Simulation summary

BiMg (C2/m, No. 12) by r2SCAN+rVV10 -> E above hull 108 meV/atom, cohesive energy of the solid 2.33 eV/atom, total density of states (TDOS) at E$_{F}$ 0.29 per eV per atom, γ$_{band}$ 1.38 mJ/(mol K²), volumetric mass density 7.20 g/cc, DFT+SOC formation energy -0.143 eV/atom
Ag$_{3}$CuF$_{8}$ (R$\bar{3}$m, No. 166) by r2SCAN -> E above hull 0.0 meV/atom, cohesive energy of the solid 3.10 eV/atom, total density of states (TDOS) at E$_{F}$ 0.08 per eV per atom, γ$_{band}$ 2.3 mJ/(mol K²), volumetric mass density 5.90 g/cc
amorphous germanium-arsenic-selenium (26 at.% Ge, 38 at.% As and 36 at.% Se) by r2SCAN+rVV10 (remark: a learned potential made the glass) -> vibrational entropy at 300 K 4.64 k_B per atom, ZPE 28.5 meV/atom
GaO$_{3}$Sc (P6$_{3}$cm, No. 185) by r2SCAN -> S$_{vib}$ at 50 K 2.0 J/(mol K), S$_{vib}$ at 100 K 14.0 J/(mol K), S$_{vib}$ at 200 K 48.0 J/(mol K), S$_{vib}$ at 298 K 81.0 J/(mol K), S$_{vib}$ at 600 K 155.0 J/(mol K), S$_{vib}$ at 1000 K 215.5 J/(mol K)
B$_{2}$Ir$_{3}$Tb (P6/mmm, No. 191) by r2SCAN, harmonic -> edge wavenumber ratio ν$_{high}$/ν$_{low}$ for the first gap in the r2SCAN lattice vibration spectrum (1 in the absence of a gap) 1, ZPVE (r²SCAN) 43.7 meV/atom, vibrational contribution to the entropy at 298 K using the r²SCAN functional 189.0 J/(mol K)
Fe3Ni2 (P4/mmm) by a learned potential, harmonic, at constant volume, without any electrons' part, on a structure that the potential relaxed and DFT didn't -> harmonic phonon heat capacity at 298 K calculated with a machine-learned potential 114.5 J/(mol K)
Ba$_{4}$Sb$_{2}$Te (I$\bar{4}$2d, No. 122) by r2SCAN+rVV10, harmonic, at constant volume -> harmonic heat capacity C$_{V}$ at 298 K (r2SCAN) 172.2 J/(mol K)
NaAg2BiO4 (P4/nmm) by r2SCAN -> E above hull 46 meV/atom, cohesive energy of the solid 3.37 eV/atom, total density of states (TDOS) at E$_{F}$ 0.24 per eV per atom, γ$_{band}$ 4.48 mJ/(mol K²), volumetric mass density 6.90 g/cc, DFT+SOC formation energy -0.771 eV/atom
AlCdSbSe (R3m, No. 160) by r2SCAN -> lowest optical-branch frequency at the BZ center (negative for an imaginary mode) 44.33 cm⁻¹, coefficient of linear expansion at 300 K averaged over the three principal axes 6.136 ×10⁻⁶ K⁻¹, basal-plane linear expansion coefficient α$_{⊥}$ at 300 K 6.004 ×10⁻⁶ K⁻¹, linear thermal expansion coefficient parallel to the c axis at 300 K 6.399 ×10⁻⁶ K⁻¹, mode-averaged Grüneisen parameter at T = 300 K 0.730, isobaric heat capacity C$_{p}$ at T = 300 K 93.76 J/(mol K)
Sr3Al2P4 (Pnnm) by r2SCAN+rVV10 -> Cv (T = 50 K) 47.7 J/(mol K), Cv (T = 100 K) 116.1 J/(mol K), Cv (T = 200 K) 180.9 J/(mol K), Cv (T = 298 K) 202.5 J/(mol K), Cv (T = 600 K) 218.7 J/(mol K), Cv (T = 1000 K) 222.3 J/(mol K)
AgBaBi (P6$_{3}$/mmc, No. 194) by r2SCAN+rVV10 -> S$_{vib}$ at 50 K 35.1 J/(mol K), S$_{vib}$ at 100 K 76.2 J/(mol K), S$_{vib}$ at 200 K 124.8 J/(mol K), S$_{vib}$ at 298 K 154.2 J/(mol K), S$_{vib}$ at 600 K 206.1 J/(mol K), S$_{vib}$ at 1000 K 244.2 J/(mol K)
Be$_{2}$MgS$_{3}$ (Cc, No. 9) by r2SCAN -> Cv (T = 50 K) 12.6 J/(mol K), Cv (T = 100 K) 43.2 J/(mol K), Cv (T = 200 K) 93.0 J/(mol K), Cv (T = 298 K) 117.6 J/(mol K), Cv (T = 600 K) 140.4 J/(mol K), Cv (T = 1000 K) 146.4 J/(mol K)
Hf$_{2}$In$_{3}$Pd$_{4}$ (P$\bar{3}$m1, No. 164) by r2SCAN -> E above hull 93 meV/atom, cohesive energy of the solid 4.62 eV/atom, total density of states (TDOS) at E$_{F}$ 0.49 per eV per atom, γ$_{band}$ 10.44 mJ/(mol K²), volumetric mass density 11.46 g/cc, DFT+SOC formation energy -0.579 eV/atom
Co$_{5}$Cu (Cmmm, No. 65), biaxially strained by +2.25% in the (100) plane by PBEsol+DMFT -> Sommerfeld parameter γ 173.70 mJ/(mol K²)
GeP$_{2}$S$_{6}$ (R3, No. 146) by a learned potential, harmonic, on a structure that the potential relaxed and DFT didn't -> upper edge divided by lower edge of the lowest-frequency gap in the phonon spectrum computed with a machine-learning force field (1 without a gap) 1.07, E$_{ZP}$ (ML potential) 52.1 meV/atom, vibrational entropy at 298 K by a learned potential 222.3 J/(mol K)
Cu5AgZn2 (Amm2) by r2SCAN -> E above hull 54 meV/atom, cohesive energy of the solid 3.18 eV/atom, total density of states (TDOS) at E$_{F}$ 0.25 per eV per atom, γ$_{band}$ 4.64 mJ/(mol K²), volumetric mass density 9.10 g/cc
Mg$_{2}$NiO$_{3}$ (C2/m, No. 12) by r2SCAN+U -> Cv (T = 50 K) 4.8 J/(mol K), Cv (T = 100 K) 30.0 J/(mol K), Cv (T = 200 K) 85.2 J/(mol K), Cv (T = 298 K) 113.4 J/(mol K), Cv (T = 600 K) 139.2 J/(mol K), Cv (T = 1000 K) 145.8 J/(mol K)
AsLaNZn (P6$_{3}$mc, No. 186) by r2SCAN -> E above hull 88 meV/atom, cohesive energy of the solid 4.13 eV/atom, total density of states (TDOS) at E$_{F}$ 0.85 per eV per atom, γ$_{band}$ 8.00 mJ/(mol K²), volumetric mass density 5.95 g/cc
Gd$_{6}$IrO$_{12}$ (R$\bar{3}$, No. 148) by r2SCAN -> Cv (T = 50 K) 74 J/(mol K), Cv (T = 100 K) 177 J/(mol K), Cv (T = 200 K) 315 J/(mol K), Cv (T = 298 K) 384 J/(mol K), Cv (T = 600 K) 446 J/(mol K), Cv (T = 1000 K) 464 J/(mol K)
B$_{2}$Rh$_{3}$Tb (P6/mmm, No. 191) by r2SCAN -> E above hull 0.0 meV/atom, total density of states (TDOS) at E$_{F}$ 0.36 per eV per atom, γ$_{band}$ 5.04 mJ/(mol K²), volumetric mass density 10.35 g/cc
Cu$_{2}$YZn$_{2}$ (P4/nmm, No. 129) by r2SCAN -> E above hull 67 meV/atom, cohesive energy of the solid 3.23 eV/atom, total density of states (TDOS) at E$_{F}$ 0.47 per eV per atom, γ$_{band}$ 5.55 mJ/(mol K²), volumetric mass density 6.93 g/cc
Cu$_{3}$S$_{2}$Se$_{2}$V (Cmm2, No. 35) by r2SCAN -> S$_{vib}$ at 50 K 27.2 J/(mol K), S$_{vib}$ at 100 K 81.6 J/(mol K), S$_{vib}$ at 200 K 176.8 J/(mol K), S$_{vib}$ at 298 K 245.6 J/(mol K), S$_{vib}$ at 600 K 377.6 J/(mol K), S$_{vib}$ at 1000 K 478.4 J/(mol K)
FeGa$_{5}$Ir$_{6}$ (Immm, No. 71) by r2SCAN -> E above hull 7 meV/atom, cohesive energy of the solid 5.54 eV/atom, total density of states (TDOS) at E$_{F}$ 0.38 per eV per atom, γ$_{band}$ 10.7 mJ/(mol K²), volumetric mass density 15.65 g/cc, DFT+SOC formation energy -0.380 eV/atom
Ge$_{3}$SbTe$_{6}$ (P2$_{1}$/m, No. 11) by r2SCAN+rVV10 -> E above hull 97 meV/atom, cohesive energy of the solid 2.98 eV/atom, total density of states (TDOS) at E$_{F}$ 0.24 per eV per atom, γ$_{band}$ 5.6 mJ/(mol K²), volumetric mass density 6.17 g/cc, DFT+SOC formation energy 0.017 eV/atom
LaPd$_{2}$Zn (R$\bar{3}$m, No. 166) by r2SCAN -> E above hull 8 meV/atom, cohesive energy of the solid 4.18 eV/atom, total density of states (TDOS) at E$_{F}$ 0.46 per eV per atom, γ$_{band}$ 4.36 mJ/(mol K²), volumetric mass density 8.45 g/cc
YMg2Pt9 (R-3m) by r2SCAN -> E above hull 102 meV/atom, cohesive energy of the solid 5.56 eV/atom, total density of states (TDOS) at E$_{F}$ 0.68 per eV per atom, γ$_{band}$ 19.2 mJ/(mol K²), volumetric mass density 14.92 g/cc, DFT+SOC formation energy -0.649 eV/atom
CeMg2Si2-type As$_{2}$BaPd$_{2}$, element: Ba by PBEsol, harmonic, at constant volume -> PBEsol harmonic phonon heat capacity C$_{V}$ at 298 K 120.5 J/(mol K) [experiment: heat capacity = 124 J/(mol K) (300 K, relaxation calorimetry)]
La2NiIr4Sn3 (P-4m2) by r2SCAN -> E above hull 88 meV/atom, cohesive energy of the solid 5.63 eV/atom, total density of states (TDOS) at E$_{F}$ 0.52 per eV per atom, γ$_{band}$ 12.3 mJ/(mol K²), volumetric mass density 11.64 g/cc, DFT+SOC formation energy -0.533 eV/atom
Bi12TiO20 (I23) by r2SCAN -> mass density at 300 K 8.80 g/cc, bulk modulus without zero-point or thermal effects 62 GPa, bulk modulus K at T = 0 K 60 GPa, bulk modulus K at T = 300 K 57 GPa, Cp at 300 K 710 J/(mol K), mass-specific heat capacity at 300 K 0.246 J/(g K) [experiment: density = 9.1 g/cm³ (sillenite, single crystal, pycnometry)]
N$_{5}$Ta$_{4}$ (I4/m, No. 87) by r2SCAN -> mean atomic volume V$_{at}$ (T = 300 K) 11.26 Å³ per atom, mass density at 300 K 13.01 g/cc, bulk modulus without zero-point or thermal effects 310 GPa, bulk modulus K at T = 0 K 304 GPa, bulk modulus K at T = 300 K 300 GPa, Cp at 300 K 171.0 J/(mol K)
BiS$_{2}$Sc$_{6}$Se$_{3}$ (C2/m, No. 12) by r2SCAN -> E above hull 90 meV/atom, cohesive energy of the solid 5.03 eV/atom, total density of states (TDOS) at E$_{F}$ 0.47 per eV per atom, γ$_{band}$ 13.2 mJ/(mol K²), volumetric mass density 5.23 g/cc, DFT+SOC formation energy -1.699 eV/atom
V5PdPt4 (P4/mmm) by r2SCAN -> E above hull 52 meV/atom, cohesive energy of the solid 5.57 eV/atom, total density of states (TDOS) at E$_{F}$ 0.74 per eV per atom, γ$_{band}$ 17.5 mJ/(mol K²), volumetric mass density 13.34 g/cc, DFT+SOC formation energy -0.550 eV/atom